crystal, space group, theory, remark, result, experimental value
CaGe4O9, C2, r²SCAN, -, bulk modulus 127 GPa, -
SrMnGe, "P4/nmm, no. 129", HISS, -, density of states within about 0.2 eV of the Fermi level 0.307 states/eV per atom; spin polarisation near the Fermi level -9.76 %; largest spin moment on one atom 4.130 μB, "ordered moment = 3.29 μB (for Mn, at a low temperature, by neutron diffraction)"
alpha-Bi₂O₂(SeO₃), "Aem2, no. 39", GW (G0W0@r²SCAN), -, calculated band gap 4.60 eV, -
Pd5Cu2Au, I4/mmm, r²SCAN, -, colour CIELAB (L*) 85; colour CIELAB (a*) 0.00; colour CIELAB (b*) 4; colour CIELAB (C*) 4, -
Pt (001)/scheelite-structured HfGeO₄ (001) interface, -, r²SCAN+rVV10, this method failed a lab check: a work of adhesion's change between two substrates, work of separation 0.98 J/m²; work of adhesion (at most twice the metal's surface energy) 0.98 J/m²; contact angle 127 degrees, -
L10 CoPd, -, r²SCAN, -, resistivity times mean free path along worst axis 8.62 ×10⁻¹⁶ Ω m²; spin polarisation of current 36 %, -
SrNi₂Si, "Pmmn, no. 59", r²SCAN, -, elastic constant (C11) 200 GPa; elastic constant (C12) 51.2 GPa; elastic constant (C13) 36.4 GPa; elastic constant (C22) 129 GPa; elastic constant (C23) 51.4 GPa; elastic constant (C33) 113 GPa, -
CaLaN, "P4/nmm, no. 129", SG4, -, formation energy -0.70 eV per atom, -
CsGa₃, "I-4m2, no. 119", r²SCAN, -, electronic permittivity 28.1; ionic permittivity 3.15; refractive index 5.30; birefringence 0.982; reflectance below the gap 0.466; electronic polarisability 22.4 Å³ per formula unit, -
BaNiAs, Pnma, r²SCAN+rVV10, -, plasma frequency 2.03 eV; rms Fermi velocity 2.17 ×10⁵ m/s; resistivity times mean free path 27.6 ×10⁻¹⁶ Ω m²; lowest plasma frequency 0.99 eV; highest plasma frequency 3.20 eV; resistivity times mean free path along best axis 11.8 ×10⁻¹⁶ Ω m², -
Ag₂Al₂SeS₃, "C2, no. 5", r²SCAN, -, static dielectric constant 7.9, -
Sr₂CoBiO₆, "I4/m, no. 87", r²SCAN, -, magnetic moment 0.40 μB per atom, -